compound & space group & system & theory & remark & result & experiment \\
\hline
Na$_2$NbPN$_4$ & I$\bar{4}$ & - & r2SCAN & - & distance to the next valence band 0.00 eV & - \\
SnV$_2$O$_6$ & C2/m & - & r2SCAN & - & magnetisation 0.23 T; spin polarisation at Fermi level 100 % & - \\
CsKAuP & Ama2 & - & LDA & - & volume 29.2 Å³/atom & - \\
C$_{12}$H$_9$BrN$_4$O & P$\bar{1}$ & - & r²SCAN+rVV10 shifted to the HSE06 gap & - & refractive index at long wavelengths 1.93; electronic permittivity 3.73; refractive index at 589 nm 2.05; birefringence at long wavelengths 0.748; birefringence at 589 nm 0.961; onset of direct absorption at 1 per μm 3.15 eV & - \\
Hf$_4$N$_3$ & C2/m & - & PBEsol & - & density of states within about 0.2 eV of the Fermi level 0.337 states/eV per atom; shear modulus (Hill average) 126.5 GPa; Young's modulus (Hill average) 321.4 GPa; Poisson's ratio (Hill average) 0.270; longitudinal speed of sound in a polycrystal 5.393 km/s; transverse speed of sound in a polycrystal 3.027 km/s & - \\
Sc2FePt9 & P4/mmm & - & r²SCAN + spin-orbit coupling & - & orbital moments (spins along c, Sc) -0.001 μB; orbital moments (spins along a, Sc) -0.002 μB & - \\
rhombohedral BiFeO3 & R3c & - & r²SCAN+rVV10 & - & net moment 0.00 μB/atom & BiFeO3 (perovskite): saturation moment per atom = 0.01 μB (in a saturating field, 5 K, weak ferromagnetism of canted antiferromagnet, epitaxial film, SQUID magnetometry) \\
La5Ni2Au & I4/mcm & - & r2SCAN & - & states at the Fermi level per eV per atom of its element (La 5d) 0.98; states at the Fermi level per eV per atom of its element (La 4f) 0.11; states at the Fermi level per eV per atom of its element (Ni 3d) 0.30; states at the Fermi level per eV per atom of its element (Au 5d) 0.079 & - \\
Rb2SrNpS4 & P2/m & - & r²SCAN+rVV10 & - & energy above hull 14 meV/atom; cohesive energy 4.51 eV/atom; density 4.45 g/cm³; formation energy with spin-orbit coupling -1.918 eV/atom & - \\
rutile zinc(II) fluoride & - & - & r2SCAN & - & energy of formation -2.59 eV/atom & formation enthalpy = -764.4 kJ/mol, or -2.641 eV/atom (298 K, fluorine bomb calorimetry) \\
La$_2$PdCu$_3$ & Imm2 & spin-orbit: if heavy & r²SCAN with the coupling to phonons & - & Sommerfeld coefficient γ in r2SCAN, with any correction for spin-orbit coupling 17.89 mJ/(mol K²) & - \\
La$_3$Ag$_2$Zn & P4/mmm & - & r2SCAN & - & states at the Fermi level 0.78 per eV per atom & - \\
wurtzite boron nitride & - & -1.2% strain applied along the [11$\bar{2}$0] axis & HSE06+BSE & - & binding energy of the lowest direct exciton 0.518 eV; refractive index at 589 nm with excitons 2.200 & unstrained BN (4-coordinated): refractive index = 2.117 (at 589 nm); unstrained BN (hexagonal, P63/mmc): exciton binding energy = 150 meV, or 0.15 eV (approximate) \\
YZr$_5$ & Amm2 & - & r2SCAN & - & states at the Fermi level 0.64 per eV per atom & - \\
LaTaB$_4$ & P6/mmm & - & r2SCAN & - & interband ε2 (0.5 eV) 33; interband ε2 (0.75 eV) 33; interband ε2 (1 eV) 34; interband ε2 (1.25 eV) 33; interband ε2 (1.5 eV) 28; interband ε2 (2 eV) 22 & - \\
CsKPuBr$_6$ & P$\bar{3}$1c & - & r²SCAN+rVV10 shifted to the HSE06 gap & - & refractive index at long wavelengths 1.73; electronic permittivity 3.00; refractive index at 589 nm 1.81; birefringence at long wavelengths 0.038; birefringence at 589 nm 0.059; onset of direct absorption at 1 per μm 2.59 eV & - \\
Ba$_7$Sr$_8$ & P4$_2$/mnm & - & r2SCAN & - & mean Bader charge (Ba) 0.14 e; mean Bader charge (Sr) -0.12 e & - \\
K$_2$Al$_2$Sb$_2$O$_7$ & P$\bar{3}$m1 & - & r2SCAN & - & energy of formation -2.34 eV/atom & - \\
ordered Mg$_{0.75}$Hg$_{0.25}$Se$_{0.5}$Te$_{0.5}$ & P3m1 & - & r2SCAN & - & volume 30.4 Å³/atom & - \\
BiGeTe3 & C2/m & - & r²SCAN+rVV10 & - & nearest neighbours (Te–Te) 2.76 Å; nearest neighbours (Ge–Te) 2.83 Å; nearest neighbours (Bi–Te) 3.00 Å & - \\
Cs$_2$Cu$_2$Te$_3$ & P$\bar{1}$ & - & r²SCAN+rVV10 & - & electron density of states mass 0.97 m_e; effective density of conduction states at 300 K 2.4e+19 per cm³; distance to the next conduction band 1.73 eV; hole mass 1.4 m_e; hole density of states mass 3.0 m_e; effective density of valence states at 300 K 1.3e+20 per cm³ & - \\
a-Si$_{0.7}$Zn$_{0.24}$Al$_{0.06}$O$_{1.73}$ & - & - & r²SCAN+rVV10 & a learned potential made the glass; this method failed its lab check; its conductivities tend to be low & Allen-Feldman thermal conductivity at 300 K 0.789 W/(m K); thermal diffusivity at 300 K 0.434 mm²/s & - \\
tetragonal Nb$_5$Ge$_3$ & - & - & r2SCAN & - & net moment 0.00 μB/atom & - \\
SrCaCuSe3 & Cmcm & - & r²SCAN+rVV10 & - & permittivity at 633 nm (ε1) 2.5; permittivity at 633 nm (ε2) 0.70 & - \\
a-Ga$_{0.19}$Ge$_{0.14}$Te$_{0.67}$ & - & - & r²SCAN+rVV10 & a learned potential made the glass; this method failed its lab check; its conductivities tend to be low & Allen-Feldman thermal conductivity at 300 K 0.136 W/(m K); thermal diffusivity at 300 K 0.114 mm²/s & - \\
DyPS4 & I41/acd & magnesium substitutional on dysprosium, 8a site at (0, 0.25, 0.38) & r²SCAN with HSE06 band edges & - & emission width at 300 K (electron capture at charge 0) 0.42 eV & - \\
Bi$_2$CuIrO$_8$ & Cmmm & - & r²SCAN+U & - & field gradient Vzz (Bi) 20.9 ×10²¹ V/m²; field gradient's asymmetry (Bi) 0.86; quadrupole coupling size (Bi) 214 MHz; highest NQR line (Bi) 33.4 MHz; field gradient Vzz (Cu) 17.2 ×10²¹ V/m²; field gradient's asymmetry (Cu) 0.55 & - \\
InRh4Te8 & F-43m & - & r²SCAN+rVV10 & - & interband ε2 (0.5 eV) 10; interband ε2 (0.75 eV) 25; interband ε2 (1 eV) 14; interband ε2 (1.25 eV) 19; interband ε2 (1.5 eV) 18; interband ε2 (2 eV) 15 & - \\
Ba2Mg6Si3 & P-62m & - & r2SCAN & - & nearest neighbours (Mg–Si) 2.68 Å; nearest neighbours (Ba–Mg) 3.50 Å & - \\
Ni$_5$Ge & Cmmm & - & MACE-MPA-0 (machine-learned potential) & - & energy of formation -0.16 eV/atom & - \\
CdSc$_2$O$_4$ & Fd$\bar{3}$m & - & r2SCAN & - & energy of formation -3.11 eV/atom & - \\
BaCdO2 & P3121 & - & r2SCAN & - & volume 19.6 Å³/atom & BaCdO2 (Pnma): volume = 16.86 Å³/atom (diffraction) \\